r²SCAN shifted to the HSE06 gap gives NaBiCd2F8 [I4/mmm] an onset of direct absorption at 1 per μm of 6.10 eV, a calculated onset above band gap of 0.47 eV, an onset of direct absorption at 10 per μm of 6.38 eV, a direct absorption at 589 nm of 0.00 per μm and an efficiency of an ideal solar cell 0.5 μm thick by direct absorption of 0.0 %.

r²SCAN+U gives Ni2PdO4 [Cmmm] an energy above hull of 13 meV/atom and a density of 6.40 g/cm³.

r²SCAN+U+rVV10 predicts that CuP2O6 [C2/c] has a density of 3.51 g/cm³ and an energy above competing phases of -26 meV/atom.

HSE gives AlYAg2 [Fm-3m] a calculated band gap of 0.00 eV.

a dielectric-dependent hybrid + spin-orbit coupling gives a La0.5Bi0.5Al0.25Sc0.75O3/NaSbO3 heterostructure on a (001) NaNbO3 substrate (remark: this method failed a lab check: barrier for electrons) an electron barrier from the first layer into the second of -1.77 eV.

HSE gives PbBeSSe [Cm] a calculated smallest direct gap of 2.073 eV.

r²SCAN gives SrCaAl2Si2N6 [P1] a largest shear thickness coupling k2 of 4.5 %, a largest clamped film e31f of 0.85 C/m² and a largest harvesting figure of 7.2 GPa.

r²SCAN predicts that TaCrRh6 [P4/mmm] has an elastic constant (C11) of 484 GPa, an elastic constant (C12) of 104 GPa, an elastic constant (C13) of 188 GPa, an elastic constant (C33) of 397 GPa, an elastic constant (C44) of 188 GPa and an elastic constant (C66) of 110 GPa.

r²SCAN predicts that La6SnBi [P4/mmm] has an absorption of a small sphere in water (400 to 700 nm) of 20 μm²/μm³ and an absorption of a small sphere in water (700 to 1350 nm) of 5.1 μm²/μm³.

r²SCAN with HSE06 band edges predicts that a missing oxygen atom in Mg3ZnO4 [Pmmm] (site 2s at 0.5 0 0.24) (remark: further charges may be stable) has a transition level above valence band (+2/+1) of 2.35 eV, a transition level below conduction band (+2/+1) of 2.53 eV, a transition level above valence band (+1/0) of 2.80 eV and a transition level below conduction band (+1/0) of 2.08 eV.

r²SCAN predicts that a NiTi3S6(10-10) slab [R-3] (top layer NiTi3S6, then NiTi3S6) has a surface energy of 0.75 J/m2.

r²SCAN predicts that a hydrogen interstitial in amorphous In40O60 (at.%) (mean over sites, Fermi level at the valence band's top, against H2 molecules) (remark: the same calculation in HSE06 failed its lab check; a learned potential made the glass) has a formation energy (charge +1) of -2.55 eV.

r²SCAN + spin-orbit coupling predicts that positive charge carriers (holes) in zincblende SiC has a Seebeck coefficient at 900 K (doping 1e+18 per cm³) of 764 μV/K, a Seebeck coefficient at 900 K (doping 1e+19 per cm³) of 566 μV/K, a Seebeck coefficient at 900 K (doping 1e+20 per cm³) of 368 μV/K and a Seebeck coefficient at 900 K (doping 1e+21 per cm³) of 178 μV/K.

r²SCAN gives W2O3(PO4)2 [Pnma] a rms displacement along one axis at 298 K (W) of 0.068 Å, a rms displacement along one axis at 298 K (P) of 0.072 Å and a rms displacement along one axis at 298 K (O) of 0.101 Å.

r²SCAN gives InMoSe2 [P63/mmc] (spin-orbit: if heavy) a logarithmic mean energy of the phonons that couple in r2SCAN, with any correction for spin-orbit coupling of 7.3 meV, a London penetration depth without defects in r2SCAN, with any correction for spin-orbit coupling of 58 nm, a coherence length without defects in r2SCAN, with any correction for spin-orbit coupling of 56 nm, a spread of the superconducting gap over the Fermi surface in r2SCAN, with any correction for spin-orbit coupling of 47 %, a product of λ and the phonons' mean square energy in r2SCAN, with any correction for spin-orbit coupling of 141 meV² and a thermodynamic critical field at 0 K of 75 mT.

r²SCAN gives TmPdSn [P-62m] a states at Fermi level with spin-orbit coupling of 0.33 per eV per atom.

r²SCAN predicts that La2Fe2O3S2 [I4/mmm] has a mean Bader basin volume (La) of 19.0 Å³, a mean Bader basin volume (Fe) of 10.4 Å³, a mean Bader basin volume (O) of 12.6 Å³ and a mean Bader basin volume (S) of 24.7 Å³.

HSE gives CoSb2O4 [P42/mbc] a largest atomic moment of 2.62 μB, a magnetisation of 0.32 T and a lead of parallel spins over the best other order of 1 meV per magnetic atom. Experimentally, it has an ordered moment of 3.73 μB (for Co, neutron powder diffraction).

r²SCAN+rVV10 gives LaAgSb2 [P4/nmm] a mean interband ε2 from 800 to 2500 nm of 13.

the study of a defect (r²SCAN+rVV10, against HSE06's band edges, with one trapped carrier's self-interaction removed) predicts that nitrogen incorporated on the oxygen sublattice in HfZr3Sn4O12 [P1] has a defect's formation energy in mid-gap, under the growth that favours it of 1.50 eV.

r²SCAN shifted to the HSE06 gap predicts that Na3TeO3F3 [R3] has a refractive index at 589 nm (across c) of 1.59 and a refractive index at 589 nm (along c) of 1.56.

r²SCAN+rVV10 with HSE06 band edges gives potassium incorporated on the barium sublattice in BaBi2O4 [C2/m] (remark: further charges may be stable) a unpaired electrons (charge 0) of 1 and a unpaired electrons (charge -1) of 0.00.

r²SCAN gives Sr6(O2)7 [C2/m] a largest atomic moment of 0.55 μB, a magnetisation of 0.00 T and a lead of parallel spins over the best other order of -2 meV per magnetic atom.

r²SCAN+U+rVV10 predicts that KNiFe2Cl8 [C2/m] has a magnetisation of 0.27 T and a spin polarisation at Fermi level of -100 %.

r²SCAN+rVV10 gives Ba2AsTe5 [Cm] an energy of formation of -0.98 eV/atom.

r²SCAN predicts that Ta2ReB2 [P4/mbm] has a shear modulus of 219 GPa and a Young's modulus of 534 GPa.

N12 predicts that TaNb3Co4 [I4mm] (remark: doubtful: it includes the strain energy of another functional's geometry) has an energy of formation of -0.10 eV/atom.

r²SCAN+rVV10 predicts that KCr5Te8 [C2/m] has a log moment slope with log volume of 0.35 and a hydrostatic bulk modulus of 38.0 GPa.

HSE gives W2TiVO8 [Cmmm] (remark: not the ground state) a calculated band gap of 0.00 eV.

r²SCAN gives a HfZr2C3(10-10) slab [P-3m1] (5.7 Å film) a work function of 3.77 eV.

r²SCAN gives Sc12MgIn3 [P4/mmm] a mean Bader charge (Sc) of 0.72 e and a mean Bader charge (In) of -2.45 e.

r²SCAN gives BaSr2Ge4 [Immm] a permittivity at 633 nm (ε1) of 8.1 and a permittivity at 633 nm (ε2) of 8.6.